{"compound": "niobium aluminum telluride Nb6AlTe", "space_group": "Pm-3", "method": "r2SCAN meta-GGA", "max. phonon frequency [cm^-1]": 294, "mean phonon frequency [cm^-1]": 169, "Debye temperature θD from the average phonon frequency [K]": 325, "maximum phonon gap [cm^-1]": 57, "zero-point energy (ZPE) [meV/atom]": 31.5, "heat capacity per unit mass at constant volume and 298 K [kJ/(kg K)]": 0.264}
{"compound": "VPtS2Se2", "space_group": "Pm", "method": "HSE06+D3(BJ)", "remark": "doubtful: it includes the strain energy of another functional's geometry", "formation energy per atom [eV/atom]": -0.67}
{"compound": "NaH2I3", "space_group": "Cmc21", "method": "r2SCAN+rVV10", "crystal binding energy relative to isolated atoms [eV/atom]": 2.14, "ρ [g cm⁻³]": 3.63, "formation enthalpy with spin-orbit coupling [eV/atom]": -0.437}
{"compound": "intermetallic LaPd2Ga2", "space_group": "I4/mmm", "method": "r2SCAN meta-GGA", "elastic tensor component C11 [GPa]": 133, "elastic tensor component C12 [GPa]": 69.2, "elastic tensor component C13 [GPa]": 92.9, "elastic tensor component C33 [GPa]": 120, "elastic tensor component C44 [GPa]": 25.6, "elastic tensor component C66 [GPa]": 16.0}
{"compound": "C2H6Zn", "space_group": "P21/c", "method": "HSE06+BSE", "lowest direct exciton binding energy [eV]": 1.290, "lowest bright exciton energy [eV]": 4.472, "index of refraction n at a wavelength of 589 nm accounting for electron-hole attraction": 1.885}
{"compound": "intermetallic AuCu7", "space_group": "Fm-3m", "method": "GFN1-xTB (tight binding)", "mean atomic volume [Å^3/atom]": 14.5}
{"compound": "intermetallic ScAgSn", "space_group": "F-43m", "method": "r2SCAN meta-GGA", "bulk modulus K [GPa]": 85}
{"compound": "HfFe3B2", "space_group": "P6/mmm", "method": "r2SCAN meta-GGA", "Hf 5d electron count per atom (filled states)": 3.0, "centroid of the occupied Hf 5d PDOS (EF = 0) [eV]": -3.18, "Fe 3d electron count per atom (filled states)": 6.8, "centroid of the occupied Fe 3d PDOS (EF = 0) [eV]": -2.87, "B 2p electron count per atom (filled states)": 2.7, "centroid of the occupied B 2p PDOS (EF = 0) [eV]": -4.27}
{"compound": "ZnAs", "space_group": "P-1", "method": "r2SCAN meta-GGA", "bulk modulus K [GPa]": 58}
{"compound": "magnesium mercury iodide MgHgI3", "space_group": "C2/m", "method": "r2SCAN+rVV10", "Hg 5d electron count per atom (filled states)": 10, "occupied Hg 5d band centre relative to the VBM [eV]": -6.06, "I 5p electron count per atom (filled states)": 5.6, "occupied I 5p band centre relative to the VBM [eV]": -1.89}
{"compound": "gadolinium dioxycarbonate", "space_group": "Cmcm", "method": "r2SCAN meta-GGA", "valence-band separation Ev1 − Ev2 within the VBM spin channel [eV]": 0.06}
{"compound": "silver gallium tin sulfide AgGaSnS4", "space_group": "I-4", "system": "for T = 600 K", "method": "r2SCAN+rVV10", "median mean free path (MFP) of heat-conducting phonons [nm]": 24, "median group velocity of heat-carrying phonons [km s⁻¹]": 1.8, "median phonon lifetime (heat-carrying modes) [ps]": 12}
{"compound": "Al2O3", "space_group": "Pbcn", "system": "As substituting for Al, 1 in 16", "method": "DFT (PBEsol)", "ΔE_sub [eV]": 6.25}
{"compound": "gadolinium bismuth oxide GdBiO3", "space_group": "Cm", "method": "r2SCAN meta-GGA", "elastic tensor component C46 [GPa]": 0.9}
{"compound": "potassium sodium scandium chloride KNaSc2Cl8", "space_group": "P2/m", "method": "r2SCAN+rVV10", "electron band mass [m_0]": 2.50}
{"compound": "orthorhombic dinickel silicide", "lab value": "formation enthalpy -33.6 kcal/mol (δ, orthorhombic)", "method": "DFT-LDA", "formation energy per atom [eV/atom]": -0.65}
{"compound": "V4SnC2P", "space_group": "P-6m2", "method": "r2SCAN meta-GGA", "shear modulus [GPa]": 106, "elastic modulus [GPa]": 267, "Poisson ratio (ν)": 0.26, "ρ [g cm⁻³]": 6.41, "inverse volume compressibility [GPa]": 182, "universal anisotropic index": 0.01}
{"compound": "Li4Ca2MgSi2N6", "space_group": "C2/m", "system": "Mg vacancy (V_{Mg})", "method": "r2SCAN with HSE06 band edges", "number of unpaired electrons (q = 0)": 0.00, "number of unpaired electrons (q = -1)": 1, "number of unpaired electrons (q = -2)": 0.00}
{"compound": "intermetallic ErNi3Al9", "space_group": "R32", "method": "r2SCAN meta-GGA", "DOS at the Fermi level [per eV per atom]": 0.17}
{"compound": "CaLa5Si12ON21", "space_group": "P1", "method": "an estimate of Ce³⁺'s light (r2SCAN+U ΔSCF and a learned potential's force constants, scaled to measurement)", "estimated photon energy of 5d → 4f emission from trivalent cerium [eV]": 2.35}
{"compound": "strontium tin arsenide Sr3Sn2As4", "space_group": "P21/c", "method": "r2SCAN + SOC", "valence-band spin-splitting energy [meV]": 0.00, "valence-band spin-splitting coefficient α [eV Å]": 0.00, "conduction-band spin splitting Δc [meV]": 0.00, "spin-splitting coefficient α for conduction electrons [eV Å]": 0.00}
{"compound": "C18H24N2O4", "space_group": "P-1", "method": "r2SCAN+rVV10 shifted to the HSE06 gap", "refractive index in the long-wavelength limit": 1.66, "ε∞": 2.77, "refractive index at 589 nm": 1.69, "Δn (long-wavelength limit)": 0.270, "optical anisotropy Δn (589 nm)": 0.292, "Abbe number": 38}
{"compound": "Y2Pd3Al9", "space_group": "C2/c", "method": "r2SCAN meta-GGA", "yttrium 4d density of states at the Fermi energy per eV per yttrium atom": 1.18, "palladium 4d density of states at the Fermi energy per eV per palladium atom": 0.27, "aluminum 3p density of states at the Fermi energy per eV per aluminum atom": 0.23}
{"compound": "zinc titanium oxide Zn2Ti3O8", "space_group": "C2/m", "method": "r2SCAN meta-GGA", "electron effective mass along [010] [m_0]": 1.1, "electron effective mass in a direction tilted 11 degrees from the a axis [m_0]": 1.5, "electron effective mass at 11° from the normal to the ab plane [m_0]": 4.7}
{"compound": "Cr3CN2", "space_group": "P-6m2", "method": "r2SCAN meta-GGA", "remark": "the magnetic order is undecided", "maximum on-site magnetic moment [μB]": 0.56, "μ_0M_s [T]": 0.32, "abs(P(EF)) [%]": 30, "energetic preference for ferromagnetism over the lowest-lying alternative ordering [meV per magnetic atom]": 3.2}
{"compound": "Na2In2SiS6", "space_group": "Cc", "method": "AM05", "lattice parameter a [Å]": 11.973, "b-axis lattice constant [Å]": 8.034, "c-axis length [Å]": 12.336, "crystallographic angle β [deg]": 107.76}
{"compound": "intermetallic NbRuPd", "space_group": "Cmcm", "method": "r2SCAN meta-GGA", "plasma frequency ωp [eV]": 4.41, "√⟨v_F²⟩ [×10⁵ m/s]": 3.99, "product of resistivity and mean free path [×10⁻¹⁶ Ω m²]": 11.4, "minimum plasma frequency [eV]": 2.62, "Drude plasma energy (maximum over directions) [eV]": 5.23, "ρ × λ (best axis) [×10⁻¹⁶ Ω m²]": 8.56}
{"compound": "scandium hafnium nitride Sc2Hf3N4", "space_group": "P-3m1", "method": "r2SCAN meta-GGA", "bandwidth of hyperbolic dispersion [eV]": 0.00, "average interband ε₂ between 800 and 2500 nm": 33}
{"compound": "Ga4BAs4Sb", "space_group": "R3m", "system": "(11-20) surface, 3.9 Å film", "method": "HSE06 hybrid DFT", "calculated direct band gap [eV]": 2.256}
{"compound": "Ca2Ni4ZnAs3", "space_group": "P-4m2", "method": "r2SCAN meta-GGA", "ε2 at 3 eV excluding the intraband (Drude) term": 5.7, "ε2 at 5 eV excluding the intraband (Drude) term": 6.7}
{"compound": "cesium yttrium scandium telluride Cs3YSc2Te6", "space_group": "C2/m", "method": "r2SCAN+rVV10", "electron effective mass in a direction tilted 2 degrees from the a axis [m_0]": 0.51, "electron effective mass along [010] [m_0]": 0.52, "electron effective mass at 2° from the normal to the ab plane [m_0]": 0.77}
{"compound": "Dy4GaSbS9", "space_group": "Aea2", "lab value": "a = 13.476, b = 13.81, c = 14.011 Å (293 K, diffraction, on the paper's own axes)", "method": "r2SCAN0", "lattice parameter a [Å]": 13.453, "b-axis lattice constant [Å]": 13.816, "c-axis length [Å]": 14.064}